* rhombohedral Y<sub>2</sub>ScInN<sub>4</sub> [No. 166]: DFT-PBEsol ΔE<sub>f</sub> -1.40 eV per atom
* monoclinic (SOCl<sub>2</sub>)(PO<sub>2</sub>Cl<sub>3</sub>) [No. 8]: r2SCAN+D4 magnetization M 0.00 μ_B/atom
* tetragonal KLi<sub>2</sub>PS<sub>4</sub> [No. 121], temperature: 300: Boltzmann equation in r2SCAN average lattice thermal conductivity at 300 K (r2SCAN) 2.97 W m⁻¹ K⁻¹, lattice thermal conductivity along the least conductive direction at 300 K (BTE, r2SCAN) 2.27 W m⁻¹ K⁻¹, lattice thermal conductivity anisotropy ratio κ<sub>max</sub>/κ<sub>min</sub> at 300 K (BTE, r2SCAN) 1.46, average relative linewidth ⟨Γ/ω⟩ at 300 K from the r2SCAN phonon Boltzmann equation 2.8 %, wave-like tunneling fraction of the lattice thermal conductivity at 300 K from the Boltzmann transport equation with r2SCAN 7 %
* rhombohedral ZnGaZrN<sub>3</sub> [No. 160]: DFT-r2SCAN volumetric mass density 6.19 g/cm³, E<sub>compound</sub> − E<sub>competing</sub> phases 15 meV/atom, cohesive energy (E<sub>coh</sub>) 5.01 eV per atom
* cubic Tl<sub>2</sub>PoBr<sub>6</sub> [No. 225]: r2SCAN+rVV10 ΔE<sub>f</sub> -0.74 eV per atom
* BiCl3 [P21/m]: r2SCAN+D4 ΔE<sub>f</sub> -1.20 eV per atom [measured: BiCl3 (phase not stated): formation enthalpy -0.982 eV/atom (298 K)]
* tetragonal RbFeSe<sub>2</sub> [No. 122]: r2SCAN+rVV10 mean atomic volume 29.4 Å^3/atom
* cubic RbTl<sub>2</sub>GaF<sub>6</sub> [No. 225]: DFT-HSE06 calculated electronic band gap 5.97 eV
* cubic MoRu<sub>2</sub>Al [No. 225]: DFT (LDA) (remark: without LO-TO splitting) highest-frequency Γ mode without LO–TO splitting 322 cm⁻¹
* AgAl [P-3m1]: SevenNet-l3i5 (machine-learned potential) mean atomic volume 17.0 Å^3/atom [measured: AgAl (R-3m): volume 17.18 Å³/atom (diffraction)]
* RbNaSb2O6 [P-31m]: r2SCAN+rVV10 ΔE<sub>f</sub> -1.78 eV per atom
* monoclinic Ca<sub>2</sub>MnSbO<sub>6</sub> [No. 11]: PBEsol+DMFT at 600 K magnetic-ion contribution to the states at the poorer edge of the DMFT gap (0 if there is no gap or a wide band sets it) 62 %, average long-lived magnetic moment of the Mn atoms from DMFT 3.9 Bohr magnetons
* zinc-blende GaSb, at a pressure of 0.5 GPa: DFT-PBEsol v<sub>L</sub> (polycrystal) 4.126 km s⁻¹, speed of sound (shear waves, polycrystal) 2.358 km s⁻¹, θ<sub>D</sub> from the mean sound velocity 256.4 K [measured: GaSb (F-43m) at ambient pressure: longitudinal speed of sound 4.3 km/s, transverse speed of sound 2.52 km/s; GaSb (cubic, F-43m) at ambient pressure: Debye temperature 269 K (300 K)]
* tetragonal TlRaLaF<sub>6</sub> [No. 107]: DFT-r2SCAN (remark: without LO-TO splitting) highest-frequency Γ mode without LO–TO splitting 366 cm⁻¹
* trigonal Mg<sub>2</sub>NiF<sub>6</sub> [No. 162]: r2SCAN+U mean atomic volume 10.7 Å^3/atom
* Cs3VS4 [Pnma]: DFT-HSE06 calculated lowest direct bandgap 2.88 eV
* tetragonal NbCuAlH [No. 129]: DFT-r2SCAN ΔE<sub>f</sub> -0.26 eV per atom
* Sc2CCl2 [R-3m]: DFT-HSE06 calculated electronic band gap 1.66 eV
* monoclinic CuMgF<sub>5</sub> [No. 15]: DFT-r2SCAN mean atomic volume 12.4 Å^3/atom
* tetragonal KTa<sub>2</sub>Nb<sub>2</sub>O<sub>6</sub> [No. 123]: DFT-r2SCAN ΔE<sub>f</sub> -2.53 eV per atom
* Cu3AsSe4 [I-42m]: DFT-HSE06 calculated electronic band gap 0.42 eV [measured: band gap 0.88 eV (298 K)]
* In2Sb2S3Te3 [Cm], sheet, 1 layer: PET-OMat-S+D3(BJ) (machine-learned potential) energy of cleavage 0.34 J m⁻²
* trigonal YAgTe<sub>2</sub> [No. 164]: DFT-HSE06 calculated electronic band gap 1.14 eV
* CuAl3 [R-3m]: PET-OMAD-S (machine-learned potential) wavenumber of the lowest-lying optical phonon at the Brillouin zone centre (negative if imaginary) 103.1 cm⁻¹
* NaGaH3 [P21/c]: DFT-r2SCAN decomposition energy per H<sub>2</sub> released 0.19 eV per molecule, mass loss as H<sub>2</sub> in the first decomposition step 1.05 %
* orthorhombic CoGe<sub>2</sub> [No. 64]: DFT-r2SCAN volumetric mass density 8.00 g/cm³, E<sub>compound</sub> − E<sub>competing</sub> phases 60 meV/atom, cohesive energy (E<sub>coh</sub>) 4.17 eV per atom, density of states at the Fermi level 0.33 per eV per atom [measured: CoGe2 (face-centered orthorhombic): density 7.5 g/cm³]
* rhombohedral NbSSe [No. 160], ultrathin sheet, thickness of 3 layers: PBE+D3(BJ) energy of cleavage 0.62 J m⁻²
* HfZrO<sub>4</sub> [No. 115], shear strain of +3.6% between the [001] and [110] directions: DFT-PBEsol (remark: without LO-TO splitting) highest-frequency Γ mode without LO–TO splitting 657 cm⁻¹
* In2TeSe [Cm], sheet, 2 layers: PBE+D3(BJ) energy of cleavage 0.32 J m⁻²
* triclinic Al<sub>23</sub>AsO<sub>36</sub> [No. 1]: r2SCAN+rVV10 ΔE<sub>f</sub> -3.23 eV per atom
* monoclinic Ga<sub>2</sub>OSe<sub>2</sub> [No. 8]: DFT-HSE06 calculated electronic band gap 3.01 eV
* tetragonal LaB<sub>2</sub>C<sub>2</sub> [No. 127]: DFT-r2SCAN mean atomic volume 11.6 Å^3/atom [measured: volume 11.55 Å³/atom (diffraction)]